crystal; space group; system; functional; remark; result; lab value
V2MnIr2CuGa2; P-4m2; -; DFT (r2SCAN); -; states at Fermi level with spin-orbit coupling 0.37 per eV per atom; -
TiMnCoGe; F-43m; -; DFT (r2SCAN); -; theoretical band gap 0.34 eV; -
FeGe2; I4/mcm; (110) surface; DFT (r2SCAN); -; surface energy 1.11 J/m2; -
Ir5Al intermetallic; Cmmm; -; DFT (r2SCAN); -; "unscreened plasma energy of free electrons 4.59 eV; least unscreened plasma energy over polarisations 3.53 eV; plasmonic quality −ε1/ε2 at 633 nm 0.22; sunlight absorbed by an opaque piece 31 %; daylight through a 10 nm film 11 %; width of hyperbolic range 0.00 eV"; -
potassium palladium oxide (KPd2O3); R-3m; -; hybrid DFT (HSE06); -; "theoretical least direct gap 2.10 eV; theoretical band gap with spin-orbit coupling 1.71 eV; theoretical least direct gap with spin-orbit coupling 2.09 eV"; -
La6Mg5Al intermetallic; Cmmm; -; DFT (r2SCAN); -; "mean Bader charge (La) 0.73 e; mean Bader charge (Mg) -0.53 e; mean Bader charge (Al) -1.74 e"; -
cesium protactinium iridium oxide (CsPaIrO6); Imma; -; r2SCAN shifted to the HSE06 gap; -; "theoretical onset above band gap 0.31 eV; onset of direct absorption at 10 per μm 1.86 eV; efficiency of an ideal solar cell 0.5 μm thick by direct absorption 23.5 %"; -
Ta2Se3S; P-1; -; r2SCAN+rVV10; -; theoretical band gap with spin-orbit coupling 0.00 eV; -
barium iron ruthenium oxide (Ba4FeRuO8); Cmmm; -; r2SCAN+U; -; "mean Bader charge (Ba) 1.55 e; mean Bader charge (Fe) 1.88 e; mean Bader charge (Ru) 2.04 e; mean Bader charge (O) -1.27 e"; -
C12H12Br2CdN2O2; P-1; -; r2SCAN+rVV10; -; "elastic constant (C11) 29.8 GPa; elastic constant (C12) 12.1 GPa; elastic constant (C13) 20.6 GPa; elastic constant (C22) 40.4 GPa; elastic constant (C23) 17.2 GPa; elastic constant (C33) 40.3 GPa"; -
BaNiSe2; P4/nmm; -; DFT (r2SCAN); -; "mean Bader charge (Ba) 1.46 e; mean Bader charge (Ni) 0.48 e; mean Bader charge (Se) -0.97 e"; -
LaRuGeSi2; I4mm; -; DFT (r2SCAN); -; "electrons per atom (filled shells, Ge 4s) 1.4; band centre from the Fermi level (filled shells, Ge 4s) -8.56 eV; electrons per atom (filled shells, Ge 4p) 2.7; band centre from the Fermi level (filled shells, Ge 4p) -3.29 eV; electrons per atom (filled shells, Si 3p) 2.5; band centre from the Fermi level (filled shells, Si 3p) -3.55 eV"; -
silver hafnium telluride (Ag4HfTe4); I-42m; -; r2SCAN and r2SCAN+rVV10; -; highest polar longitudinal frequency 195 cm-1; -
BiNiO3 (bismuth nickel oxide); P21/m; -; r2SCAN+U; -; "largest spin moment within a sphere 1.65 μB; mean spin splitting in the top 1 eV of filled states 0.034 eV; mean spin splitting in the bottom 1 eV of empty states 0.027 eV; best other order less best altermagnet 10 meV per magnetic atom"; BiNiO3 (P-1): ordered moment = 1.76 μB (for Ni, 5 K, neutron powder diffraction)
MgAlIO6; P-31c; -; DFT (r2SCAN); -; "field gradient Vzz (O) 13.8 ×10²¹ V/m²; field gradient's asymmetry (O) 0.51; quadrupole coupling size (O) 8.57 MHz; highest NQR line (O) 2.46 MHz"; -
CsDyMo2O8; P2/c; -; DFT (r2SCAN); -; "quadrupole coupling size (Mo) 4.30 MHz; highest NQR line (Mo) 1.25 MHz"; -
Pd2AgGa intermetallic; P4/mmm; -; PET-OMat-S (machine-learned potential); -; "shear modulus (Hill average) 40.59 GPa; Young's modulus (Hill average) 109.7 GPa; elastic constant C11 171.0 GPa; elastic constant C12 91.12 GPa; elastic constant C13 106.9 GPa; elastic constant C33 150.3 GPa"; -
tantalum niobium sulfide (TaNbS4); P2/m; -; mBEEF; doubtful: it includes the strain energy of another functional's geometry; energy of mixing from TaS2 and NbS2 in the R-3m structure -3.097 meV/atom; -
Cs4MnS4; P42/nmc; -; r2SCAN+rVV10; -; "electron mass (in the ab plane) 5.3 m_e; electron mass (along c) 7.1 m_e"; -
ε1-tricopper germanide; -; -; DFT (r2SCAN); -; "root-mean-square Fermi velocity 9.40 10⁵ m/s; plasma frequency along a 6.91 eV; plasma frequency along b 7.69 eV; plasma frequency along c 6.33 eV"; -
strontium osmium oxide (Sr7Os4O19); C2/m; -; DFT (r2SCAN); without LO-TO splitting; highest zone-center phonon frequency 786 cm-1; -
ZnTe (zinc telluride); P6422; -; r2SCAN and r2SCAN+rVV10; -; "largest Pockels coefficient 0.38 pm/V; largest n3r 14.3 pm/V; largest n3r over the permittivity along the field 0.94 pm/V"; -
GaSb(110) with a ScRe2 overlayer; -; -; r2SCAN with HSE06 band edges; this method failed its lab check; "electron barrier 0.12 eV; hole barrier 0.42 eV"; -
gallium aluminum nitride (Ga2AlN3); P31m; substitutional Si on the Ga site (Si_Ga) (site 1 of 2), 1/12 substitution; hybrid DFT (HSE06); doubtful: it includes the strain energy of another functional's geometry; substitution energy 0.99 eV; -